First-principles data

r2SCAN+U run on Li2TlCrF8 (Cmmm) finished: μ_0M_s = 0.25 T
HSE06 hybrid DFT run on HfZrO4 (Pc), W on Hf's site next to interstitial H, an ordered alloy (remark: some electrons of W_Hf–H_i(-3) may be the host's own) finished: (2-/3-) charge transition level above the VBM = 4.91 eV, (2-/3-) charge transition level below the CBM = 0.68 eV
r2SCAN meta-GGA run on CuBSe2 (C2/m), at a temperature of 600 K (remark: metallic, and in good metals electrons carry most of the heat; the lattice part leaves out scattering by electrons, so may be too high) finished: κL along a in a single 100 nm grain = 0.97 W/m·K, phonon thermal conductivity in the b direction inside one 100 nm grain = 0.63 W/m·K, c-axis lattice thermal conductivity of a single 100 nm grain = 1.2 W/m·K
BEEF-vdW run on Ta4VFe5 (P4/mmm) (remark: doubtful) finished: net magnetization = 0.5 μB per atom
r2SCAN meta-GGA run on Cu2Au2Bi (P4/mbm) finished: EFG Vzz (Cu) = 1.68 ×10²¹ V/m², Cu-site field-gradient asymmetry parameter = 0.19, Cu quadrupolar coupling constant CQ (absolute value) = 8.96 MHz, frequency of the uppermost Cu NQR line = 4.51 MHz, EFG Vzz (Bi) = -9.92 ×10²¹ V/m², Bi-site field-gradient asymmetry parameter = 0.00
r2SCAN+rVV10 run on Y3MgO (Pm-3m) finished: E_form = -1.3 eV/atom
r2SCAN+rVV10 run on C8H22N8NiO10 (P-1) finished: ∂Eg/∂p = 59.1 meV/GPa, theoretical ∂Eg/∂(ln V) = -1.56 eV, theoretical derivative of the smallest direct gap with respect to ln V = -1.26 eV, hydrostatic bulk modulus = 26.4 GPa
r2SCAN + SOC run on La2CuS4 (P21/c), electrons in the conduction band finished: maximum PF/τ at 300 K = 10 ×10¹⁰ W/(m K² s), maximum PF/τ at 600 K = 14 ×10¹⁰ W/(m K² s), maximum PF/τ at 900 K = 15 ×10¹⁰ W/(m K² s)
r2SCAN meta-GGA run on zinc selenide (ZnSe) (P42/mnm) finished: shear modulus = 10.8 GPa, Young's modulus (Y) = 30.5 GPa, Poisson ratio = 0.41, D_calc = 5.01 g/cm³, hydrostatic bulk modulus = 56.5 GPa, universal elastic anisotropy (AU) = 32; vs expt.: ZnSe (F-43m): shear modulus = 29.1 GPa, Young's modulus = 75.4 GPa (polycrystal, ultrasonic pulse-echo overlap), bulk modulus = 61.8 GPa; ZnSe (cubic, F-43m): density = 5.26 g/cm³; ZnSe (zinc blende, F-43m): Poisson's ratio = 0.28
r2SCAN+rVV10 run on tetragonal BaTiO3(110) with a Sr2In2O5(100) overlayer finished: smallest cross-interface atomic separation = 1.88 Å
r2SCAN shifted to the HSE06 gap run on yttria (Y2O3) (P21/m) finished: RI (long-wavelength limit) = 1.96, high-frequency relative permittivity = 3.84, 589 nm refractive index = 1.99, birefringence Δn at long wavelengths = 0.052, Δn at 589 nm = 0.056, Abbe's number = 43; vs expt.: Y2O3 (Ia-3): refractive index = 1.92 (mean index), electronic permittivity = 3.72 (square of refractive index)
HSE06 + SOC run on TiRuIrGa (F-43m), electrons in the conduction band finished: S (900 K, doping 1e+18 cm⁻³) = 114 μV K⁻¹, S (900 K, doping 1e+19 cm⁻³) = -82 μV K⁻¹, S (900 K, doping 1e+20 cm⁻³) = -377 μV K⁻¹, S (900 K, doping 1e+21 cm⁻³) = -202 μV K⁻¹
r2SCAN with HSE06 band edges run on W deposited on ZnS(110) (remark: this method failed a lab check: a barrier's change between two contacts on one III–V crystal; this method failed a lab check: a barrier's change between two nitrides or other such compounds on Si or Ge) finished: Ec − EF at the interface = 1.46 eV, EF − Ev at the interface = 1.90 eV
r2SCAN+rVV10 run on C13H19N5O3 (P-1) finished: energy above hull (E_hull) = 154 meV/atom, cohesive energy (E_coh) = 4.68 eV/atom, D_calc = 1.39 g/cm³
r2SCAN+rVV10 with HSE06 band edges run on Ba2HfSe2S2 (I4/mmm), K on Ba's site (remark: further charges may be stable) finished: (0/-) charge transition level above the VBM = 0.19 eV, (0/-) charge transition level below the CBM = 1.21 eV
r2SCAN+U run on GaAlVF6 (P312) finished: vibrational free energy at 50 K = 54 meV/atom, vibrational free energy at 100 K = 51 meV/atom, vibrational free energy at 200 K = 37 meV/atom, vibrational free energy at 298 K = 15 meV/atom, vibrational free energy at 600 K = -90 meV/atom, vibrational free energy at 1000 K = -287 meV/atom
DD-RSH-CAM run on KSbI4 (C2/m), (100) in-plane biaxial strain of -0.75% finished: theoretical band gap = 2.6 eV
r2SCAN + SOC run on copper strontium tin selenide (SrCu2SnSe4) (I222) finished: valence-band spin splitting = 0.00 meV, α (VB spin splitting) = 0.11 eV Å, conduction-electron spin splitting = 0.00 meV, SOC-induced spin-splitting parameter α (conduction band) = 0.13 eV Å
r2SCAN+rVV10 with HSE06 band edges run on Sn(100)/CaF2(111) (remark: this method failed a lab check: a barrier's change between two metals on one substrate) finished: Ec − EF at the interface = 3.73 eV, EF − Ev at the interface = 5.77 eV
r2SCAN+U run on BaMn2F6 (P-31m) finished: Curie temperature TC = 7.8 K, mean-field critical temperature = 21 K, θCW = 21 K, spin-wave bandwidth = 4.2 meV
G0W0@r2SCAN (with r2SCAN's spin-orbit coupling added) run on Hg2ZnS3 (Cmc21) finished: minimum vertical band gap from one-shot GW with spin-orbit coupling = 1.25 eV, theoretical minimum direct gap minus fundamental gap from G0W0 with spin-orbit coupling = 0.00 eV
r2SCAN meta-GGA run on Tb3Ni6Al2 (Im-3m) finished: interstitial electron count per f.u. = 0.03
r2SCAN meta-GGA run on Sc4MgIr2Cu (R-3m) finished: unscreened Drude plasma energy = 3.63 eV, lowest principal unscreened plasma frequency = 3.39 eV, first (lowest) plasmon energy = 13.50 eV, solar absorptance of an opaque sample = 49 %, VLT (10 nm film) = 38 %, hyperbolic window width = 0.00 eV
GGA-PBEsol run on MgCdZn2S3Se (Cm) finished: average electronic part of the relative permittivity = 5.862, mean long-wavelength refractive index = 2.421